First-principles data

Formula  Space group  System  Theory  Result  measured
AsEu₂Sb  R3̄m  -  r²SCAN  largest atom-resolved magnetic moment 6.63 μB; μ_0M 0.00 T; magnitude of the spin polarization at the Fermi level 0.0 %; energy gain of the FM state over the most stable alternative spin configuration -34 meV per magnetic atom  -
cubic BAs  F-43m  +1.2% biaxial strain in the (110) plane  PBE0@PBE  calculated minimum direct band gap 4.473 eV  unstrained BAs (F-43m): smallest direct gap 4.12 eV (298 K, ellipsometry)
rock salt BrK  -  at 6 GPa  HSE06@PBE  calculated band-gap energy 6.3 eV  BrK (Fm-3m) at ambient pressure: band gap 7.4 eV
HRb  Cmcm  -  a calculation of effective masses (r2SCAN on HSE06's structure, without spin-orbit coupling)  ⟨m_h*⟩ (r²SCAN) 1.37 mₑ; conduction-band density of states effective mass 0.76 mₑ; effective electron mass m_n* in the direction of lowest mass 0.42 mₑ; effective electron mass m_n* in the direction of largest mass 0.59 mₑ; energy of the next band above the CBM at the same k-point, relative to the CBM 0.00 eV; m*_DOS,h 2.35 mₑ  -
zinc blende GeSi  -  -0.8% biaxial strain in the (110) plane  GW (G₀W₀@PBE)  calculated band-gap energy 0.9 eV  Si0.5Ge0.5 (alloy, amorphous): optical gap 1.45 eV (film, hydrogenated a-Si,Ge:H, about 50 at.% Ge, glow discharge, Tauc plot)
zircon-type O₄SiTh  -  -  PET-MAD, quasi-harmonic to first order (on a structure that the potential relaxed and DFT didn't)  orientationally averaged coefficient of linear thermal expansion α at 300 K from a machine-learned interatomic potential 2.2 10⁻⁶/K; mean α_L (ML potential, 300–1000 K) 3.2 10⁻⁶/K; Grüneisen parameter γ at 300 K (MLIP) 0.47; α_a(300 K) from a machine-learned interatomic potential 0.5 10⁻⁶/K; coefficient of thermal expansion in the b direction at 300 K calculated with a machine learning interatomic potential 0.5 10⁻⁶/K; axial thermal expansivity (1/c)(dc/dT) at 300 K from an ML potential 5.4 10⁻⁶/K  linear thermal expansion coefficient 2.5 10⁻⁶/K (zircon structure, 298 to 773 K), linear thermal expansion coefficient 3.5 10⁻⁶/K (in the basal plane, 298 to 1173 K), linear thermal expansion coefficient 5.3 10⁻⁶/K (along c, 298 to 773 K, quoted from Subbarao)
ClF₂Fe  I4₁/amd  -  r2SCAN+U  largest atom-resolved magnetic moment 3.99 μB; μ_0M 0.00 T; energy gain of the FM state over the most stable alternative spin configuration -102 meV per magnetic atom  -
FeTiF7  I4122  -  r2SCAN+U  crystal density 2.90 g/cm³; decomposition energy ΔE_d (compound minus competing phases) 43 meV/atom  -
AlNbO₄  P4̄m2  at 5 GPa  GGA-PBE  atomic volume 10 Å3/atom  -
AuBa  Pnma  -  GGA-PBEsol  300 K nanowire resistivity for a square cross section 8 nm on a side 55.0 uOhm cm  -
RbAlO2  Fd-3m  -  r²SCAN  crystal density 3.71 g/cm³; decomposition energy ΔE_d (compound minus competing phases) -154 meV/atom  -
N₂Sr₂Zn  I4/mmm  -  r2SCAN+rVV10  dn_avg/dP 5.42 10⁻³ per GPa; maximum stress-optic coefficient 18.64 per TPa; highest AO figure of merit for longitudinal acoustic waves 24.18 10⁻¹⁵ s³/kg; maximum Brillouin figure of merit n⁷p²/(ρv) 142 10⁻⁹ m² s/kg  -